According to hybrid DFT (HSE06), Sr2MgBi2 in Cmc21 has a calculated E_g (direct) of 1.01 eV, a calculated band gap in the presence of spin-orbit coupling of 0.47 eV and a calculated SOC-corrected minimum direct gap of 0.47 eV.

At the HSEsol level, Ca2AlTaO6 in P21/c shows a calculated E_g (direct) of 6.04 eV.

At the hybrid DFT (HSE06) level, CuBeAlSi2S7 in P31 shows a calculated E_g (direct) of 2.73 eV.

According to DFT (r2SCAN), CuCd2GaS4 in Cm has a calculated E_g (direct) of 0.28 eV.

According to hybrid DFT (HSE06), Cs3BaSr2Cl9 in P-3m1 has a calculated E_g (direct) of 6.30 eV and a calculated band gap in the presence of spin-orbit coupling of 6.19 eV.

At the GW (G0W0 from r2SCAN) level, YAl3N4 in Cm shows a calculated E_g (direct) of 4.68 eV, a spectral weight of the quasiparticle peak at the VBM of 0.78, a quasiparticle weight at the conduction band minimum of 0.82, a calculated band gap in the presence of spin-orbit coupling of 4.10 eV and a calculated SOC-corrected minimum direct gap of 4.68 eV.

According to hybrid DFT (HSE06), Cs2La2CeS6 in C2/m has a calculated E_g (direct) of 2.54 eV and a calculated band gap in the presence of spin-orbit coupling of 2.46 eV.

According to hybrid DFT (HSE06), Ba3PN in Pmc21 has a calculated E_g (direct) of 1.69 eV and a calculated band gap in the presence of spin-orbit coupling of 1.62 eV.

At the hybrid DFT (HSE06) level, LaAgOSe in P4/nmm shows a calculated E_g (direct) of 2.17 eV and a calculated band gap in the presence of spin-orbit coupling of 2.08 eV.

According to hybrid DFT (HSE06), Tl3CuF6 in R-3m has a calculated E_g (direct) of 1.75 eV and a calculated band gap in the presence of spin-orbit coupling of 1.73 eV.

At the hybrid DFT (HSE06) level, AcFePoO6 in P-31c shows a calculated E_g (direct) of 2.68 eV and a calculated band gap in the presence of spin-orbit coupling of 2.60 eV.

At the hybrid DFT (HSE06) level, ordered Cs0.5Na0.5VBr4 in R-3 shows a calculated E_g (direct) of 3.18 eV.

According to DFT (r2SCAN), Ag2ZnSiS4 in Pc has a calculated E_g (direct) of 2.36 eV. As measured, it has a band gap of 3.28 eV (monoclinic, direct).

According to hybrid DFT (HSE06), CsYCr2O8 in P-3m1 has a calculated E_g (direct) of 4.00 eV and a calculated band gap in the presence of spin-orbit coupling of 3.99 eV.

At the hybrid DFT (HSE06) level, K2Zn3Se4 in P-4m2 shows a calculated E_g (direct) of 2.16 eV. Experimentally, K2Zn3Se4 (P2/c) has a band gap of 2.97 eV (powder, diffuse reflectance).

According to hybrid DFT (HSE06), PdSe2O7 in I4/m has a calculated E_g (direct) of 2.27 eV and a calculated band gap in the presence of spin-orbit coupling of 2.27 eV.

According to hybrid DFT (HSE06), Mo3(PO4)4 in P21/c has a calculated E_g (direct) of 1.82 eV.

At the hybrid DFT (HSE06) level, B2P2O7F2 in P1 shows a calculated E_g (direct) of 9.07 eV.

According to hybrid DFT (HSE06), RbLiCdCl4 in P21/m has a calculated E_g (direct) of 5.00 eV and a calculated band gap in the presence of spin-orbit coupling of 4.99 eV.

According to hybrid DFT (HSE06), La3BeAlS7 in P63 has a calculated E_g (direct) of 3.27 eV and a calculated band gap in the presence of spin-orbit coupling of 2.99 eV.

At the hybrid DFT (HSE06) level, La2MgTiO6 in P21/c shows a calculated E_g (direct) of 4.94 eV.

According to hybrid DFT (HSE06), InGaO3 II has a calculated E_g (direct) of 3.51 eV and a calculated band gap in the presence of spin-orbit coupling of 3.28 eV. Measurements on InGaO3 (β-Ga2O3 type, C2/m) find a band gap of 3.3 eV (approximate).

According to hybrid DFT (HSE06), K2CdSn in Cmcm has a calculated E_g (direct) of 0.60 eV, a calculated band gap in the presence of spin-orbit coupling of 0.30 eV and a calculated SOC-corrected minimum direct gap of 0.61 eV.

At the hybrid DFT (HSE06) level, ordered Hg0.5Zn0.5Br2 in I41/a shows a calculated E_g (direct) of 3.04 eV, a calculated band gap in the presence of spin-orbit coupling of 2.88 eV and a calculated SOC-corrected minimum direct gap of 2.88 eV.